{"formula": "Zr2VPd4As4", "sg": "Pm", "xc": "r2SCAN meta-GGA", "elastic constant (C11) [GPa]": 179, "elastic constant (C12) [GPa]": 98.6, "elastic constant (C13) [GPa]": 87.2, "elastic constant (C22) [GPa]": 194, "elastic constant (C23) [GPa]": 98.1, "elastic constant (C33) [GPa]": 238}
{"formula": "Pd(NH3)4Cl2·4NH3", "sg": "P21/c", "xc": "r²SCAN+rVV10", "energy above hull [meV/atom]": 0.0, "cohesive energy [eV/atom]": 3.37, "density [g/cm³]": 1.62}
{"formula": "Sr3Ga3SbSi2O14", "sg": "P321", "case": "Ga-site Sn", "xc": "r²SCAN with HSE06 band edges", "unpaired electrons (charge +1)": 0.00, "unpaired electrons (charge 0)": 1, "unpaired electrons (charge -1)": 0.00}
{"formula": "SrPdP", "sg": "P-6m2", "xc": "r2SCAN meta-GGA", "unscreened plasma energy of free electrons [eV]": 4.94, "least unscreened plasma energy over polarisations [eV]": 1.55, "lowest plasmon [eV]": 3.48, "interband onset [eV]": 0.70, "width of clear window above plasmon [eV]": 0.00, "sunlight absorbed by an opaque piece [%]": 49}
{"formula": "Rb2CaHf3O8", "sg": "R3m", "xc": "r2SCAN meta-GGA", "mean electron effective mass [electron masses]": 0.58}
{"formula": "TaWN", "sg": "P4/nmm", "xc": "r2SCAN meta-GGA", "shear modulus [GPa]": 192, "Young's modulus [GPa]": 485, "Poisson ratio": 0.26, "density [g/cm³]": 16.9, "hydrostatic bulk modulus [GPa]": 339, "universal anisotropy index": 0.17}
{"formula": "InOBr on WSi2N4", "xc": "r²SCAN+rVV10 with HSE06 band edges", "remark": "this method failed a lab check: barrier for holes", "hole barrier from the lower sheet into the upper [eV]": 2.30}
{"formula": "ordered In0.2Al0.8As0.2Sb0.8", "sg": "Imm2", "xc": "B3LYP", "calculated smallest direct gap [eV]": 1.902}
{"formula": "ZrSi2(001) [Cmcm]/TiSi(110) [Pnma] interface", "xc": "r²SCAN+rVV10", "work of separation [J/m²]": 2.26, "shortest distance across [Å]": 2.34, "contact potential [eV]": 0.32}
{"formula": "MnIr2Zn", "sg": "P4/mmm", "xc": "LDA (VWN)", "remark": "not the ground state; doubtful", "net magnetic moment [μB per atom]": 0.00}
{"formula": "CsMg6Al5Te14", "sg": "P1", "xc": "HSE06 hybrid DFT", "calculated band gap [eV]": 2.97}
{"formula": "TiNiZn3", "sg": "Pm-3m", "xc": "r2SCAN meta-GGA", "interband ε2 (0.5 eV)": 66, "interband ε2 (0.75 eV)": 54, "interband ε2 (1 eV)": 46, "interband ε2 (1.25 eV)": 37, "interband ε2 (1.5 eV)": 22, "interband ε2 (2 eV)": 16}
{"formula": "ScZrV2Sb2", "sg": "I4mm", "xc": "r2SCAN meta-GGA", "volume [Å³ per atom]": 20.0}
{"formula": "GdLuTi4Ir4", "sg": "P4/mmm", "case": "1 + 1 superlattice", "xc": "DFT (PBEsol)", "density of states within about 0.4 eV of the Fermi level [states/eV per atom]": 0.938, "spin polarisation near the Fermi level [%]": -7.63, "largest spin moment on one atom [μB]": 7.101}
{"formula": "Zr2BTe", "sg": "R-3m", "xc": "r2SCAN meta-GGA", "lowest optical phonon at the zone centre (negative if imaginary) [cm⁻¹]": 125.7, "resistivity from phonons at 300 K (in the basal plane) [μΩ cm]": 22.39, "resistivity from phonons at 300 K (along c) [μΩ cm]": 210.7, "electron-phonon coupling constant λ": 0.424, "electrons' mean free path at 300 K [nm]": 6.048}
{"formula": "cubic strontium disilicide", "xc": "r2SCAN meta-GGA", "bulk over shear modulus": 1.81, "longitudinal sound speed [km/s]": 5.68, "transverse sound speed [km/s]": 3.20, "mean sound speed [km/s]": 3.56, "Debye temperature [K]": 371, "minimum lattice thermal conductivity [W/(m K)]": 0.82, "experiment": "mean speed of sound = 3.62 km/s (polycrystal, average speed of the Debye model), Debye temperature = 380 K (polycrystal, from elastic constants, quoted from Hashimoto et al.)"}
{"formula": "HfTi2Ni4Sb4", "sg": "I-42m", "case": "T/K = 600", "xc": "r2SCAN meta-GGA", "median free path (heat carriers) [nm]": 43, "median speed (heat carriers) [km/s]": 2.7, "median lifetime (heat carriers) [ps]": 13}
{"formula": "LuScTa2O8", "sg": "P2", "case": "under biaxial strain of -0.75% in the (100) plane", "xc": "DFT (PBEsol)", "volume [Å³ per atom]": 11.9}
{"formula": "BaSrMgAsP", "sg": "Cmc21", "xc": "r²SCAN+rVV10", "elastic constant (C11) [GPa]": 84.3, "elastic constant (C12) [GPa]": 15.8, "elastic constant (C13) [GPa]": 28.7, "elastic constant (C22) [GPa]": 56.0, "elastic constant (C23) [GPa]": 34.3, "elastic constant (C33) [GPa]": 78.4}
{"formula": "spinel manganous ferrite", "sg": "Fd-3m", "xc": "BLYP", "net magnetic moment [μB per atom]": 0.71, "experiment": "saturation moment per atom = 0.714 μB (spinel, 0 K)"}
{"formula": "Ba2LaPd", "sg": "P4/nmm", "xc": "r2SCAN meta-GGA", "energy above hull [meV/atom]": 40, "cohesive energy [eV/atom]": 3.41, "density [g/cm³]": 4.64}
{"formula": "Nb2Ni3", "sg": "Immm", "xc": "MACE-MPA-0 (machine-learned potential)", "lowest optical phonon at the zone centre (negative if imaginary) [cm⁻¹]": 66.43}
{"formula": "Hf2Nb2CN3", "sg": "P4/mmm", "case": "Hf-site Ti (next to 6 N), 1-in-8 replacement", "xc": "DFT (PBEsol)", "density of states within about 0.4 eV of the Fermi level [states/eV per atom]": 0.402}
{"formula": "La2YRh4As3", "sg": "P-4m2", "xc": "r2SCAN meta-GGA", "mean Bader charge (La) [e]": 1.54, "mean Bader charge (Y) [e]": 1.58, "mean Bader charge (Rh) [e]": -0.70, "mean Bader charge (As) [e]": -0.62}
{"formula": "CaZr(SO4)3", "sg": "R3c", "case": "Ca self-interstitial", "xc": "r²SCAN with HSE06 band edges", "remark": "further charges may be stable", "unpaired electrons (charge +2)": 0.00, "unpaired electrons (charge +1)": 1}
{"formula": "CuVS2", "sg": "R3m", "xc": "r2SCAN meta-GGA", "distance to the next valence band of its spin [eV]": 0.13}
{"formula": "Au(111) on IrSi(011) (MnP structure)", "xc": "r²SCAN+rVV10", "work of separation [J/m²]": 2.43, "work of adhesion (at most twice the metal's surface energy) [J/m²]": 2.43, "contact angle [degrees]": 11, "spacing [Å]": 1.89}
{"formula": "C10H10ClNO3", "sg": "P21", "xc": "r²SCAN+rVV10", "elastic constant (C44) [GPa]": 7.8, "elastic constant (C55) [GPa]": 5.7, "elastic constant (C66) [GPa]": 6.6, "elastic constant (C15) [GPa]": 2.4, "elastic constant (C25) [GPa]": -0.5, "elastic constant (C35) [GPa]": -1.3}
{"formula": "Ca2NiPd", "sg": "Immm", "xc": "r2SCAN meta-GGA", "density [g/cm³]": 4.938, "mean distance to the nearest neighbour [Å]": 2.991, "mean distance from Pd to its 8 nearest neighbours [Å]": 2.992}
{"formula": "rock-salt americium monophosphide(001) surface", "case": "film thickness 11.2 Å", "xc": "DFT (PBEsol)", "remark": "doubtful", "density of states within about 0.2 eV of the Fermi level [states/eV per atom]": 1.528}
{"formula": "ordered HgBe2S1.5Se1.5", "sg": "P3m1", "xc": "DFT (PBEsol)", "remark": "doubtful", "mean electronic relative permittivity": 7.272, "long-wavelength refractive index (mean over directions)": 2.697}
{"formula": "Ba3GeO5", "sg": "P4/ncc", "xc": "r2SCAN meta-GGA", "shear modulus [GPa]": 37.9, "Young's modulus [GPa]": 94.6, "Poisson ratio": 0.25, "density [g/cm³]": 5.96, "hydrostatic bulk modulus [GPa]": 60.8, "universal anisotropy index": 0.45, "experiment": "Ba3GeO5 (tetragonal): density = 5.79 g/cm³"}